First-principles data

When Pd in Fm-3m (at 20 GPa) is calculated with r2SCAN meta-GGA, the electronic density of states near the Fermi level (within about 0.2 eV) is 1.867 states/eV per atom, the mean carrier speed at the Fermi energy is 3.203 10⁵ m/s, the Drude plasma energy ħω_p averaged over directions is 7.962 eV and the product of resistivity and electron mean free path, averaged over directions is 4.119 10⁻¹⁶ Ω m². When Pd (Fm-3m) at ambient pressure is measured, the plasma energy is 6.5 eV (crystalline, Drude range up to 0.16 eV, damping 0.16 eV, optical).
We ran DFT (PBEsol) on rhombohedral BaTiO₃ (ε = +3% along [0001], all other strain components zero) and found that its calculated band gap E_g is 2.49 eV. Experimentally, unstrained BaTiO3 (P4mm) has a band gap of 3.2 eV.
We ran PET-OMat-S (machine-learned potential) on Mo₃Al in Pm3̄m and found that its lowest q = 0 optical phonon frequency ν_opt (minus sign if imaginary) is 135.7 cm-1.
When Pb₂Ta₃S₆ in R3m is calculated with a sum over the Fermi surface (r²SCAN on LDA's structure, without spin-orbit coupling), the mean plasma energy ħω_p is 4.20 eV, the minimum directional plasma frequency is 1.07 eV, the maximum plasma frequency over all directions is 5.09 eV, the √⟨v_F²⟩ is 5.61 10⁵ m/s, the resistivity–mean free path product is 18.8 10⁻¹⁶ Ω m² and the resistivity–mean free path product along the most favorable axis is 13.0 10⁻¹⁶ Ω m².
When RbMnBr₃ in P6₃/mmc is calculated with r2SCAN meta-GGA, the net magnetic moment μ is 0.00 μB/atom.
When CsRbPb₂Br₆ in I4̄2m is calculated with HSE06 hybrid DFT, the calculated minimum direct energy gap is 2.45 eV.
We ran r2SCAN meta-GGA on NaI in P63/mmc and found that its enthalpy of formation is -1.43 eV/atom. In the lab, NaI (rock salt, Fm-3m) shows a formation enthalpy of -69 kcal/mol.
We ran MACE-MPA-0 (machine-learned potential) on MoRhAl2 in P4/mmm and found that its Voigt–Reuss–Hill shear modulus is 76.86 GPa, its isotropic Young's modulus in the Voigt–Reuss–Hill (VRH) scheme is 197.9 GPa, its stiffness matrix element C11 is 277.0 GPa, its stiffness matrix element C12 is 87.15 GPa, its stiffness matrix element C13 is 124.1 GPa and its stiffness matrix element C33 is 184.2 GPa.